Calculated properties

| Crystal | Space group | System | Theory | Volume [Å³ per atom] | observed |
|---|---|---|---|---|---|
| rhombohedral TiNbC | No. 160 | - | r2SCAN meta-GGA | 13.7 | - |
| rhombohedral NdAlH6 | No. 166 | - | r2SCAN meta-GGA | 9.2 | - |
| cubic ordered K0.5Na1.5O | No. 224 | - | PET-OMAD-S (machine-learned potential) | 16.3 | - |
| orthorhombic NiB (nickel monoboride) | No. 63 | under 12 GPa | r2SCAN meta-GGA | 7.6 | NiB (Cmcm) at ambient pressure: volume = 8.02 Å³/atom (diffraction) |
| wurtzite boron nitride | - | under 7.5 GPa | DFT (PBEsol) | 5.8 | BN (F-43m) at ambient pressure: volume = 5.91 Å³/atom (diffraction) |
| orthorhombic Pd3Bi2P | No. 36 | - | r2SCAN meta-GGA | 19.8 | - |
| rhombohedral ordered Ge0.5Si0.5C | No. 160 | biaxially strained by +3% in the (0001) plane | GFN1-xTB (tight binding) | 12.8 | - |
| hexagonal LaAuTe | No. 189 | - | DFT (PBE) | 30.7 | - |
| zinc-blende InP | F-43m | at 3 GPa | vdW-DF-cx | 25.0 | InP (F-43m) at ambient pressure: volume = 25.27 Å³/atom (diffraction) |
| MoF3 | R32 | - | r2SCAN+U | 14.7 | MoF3 (Pm-3m): volume = 14.81 Å³/atom (diffraction) |
| cubic Dy3PbC | No. 221 | - | r2SCAN+rVV10 | 23.2 | - |
| cubic Ti2TcRh | No. 225 | - | DFT (PBEsol) | 14.3 | - |
| Cr2WTe6 | P21/m | - | DFT (PBE) | 29.2 | - |
| orthorhombic KAg2Cu3S3 | No. 63 | - | r2SCAN meta-GGA | 19.5 | - |
| trigonal Sn3SeTe2 | No. 164 | under 4 GPa | DFT (PBEsol) | 27.4 | - |
| PdAsP | P213 | - | r2SCAN meta-GGA | 17.0 | - |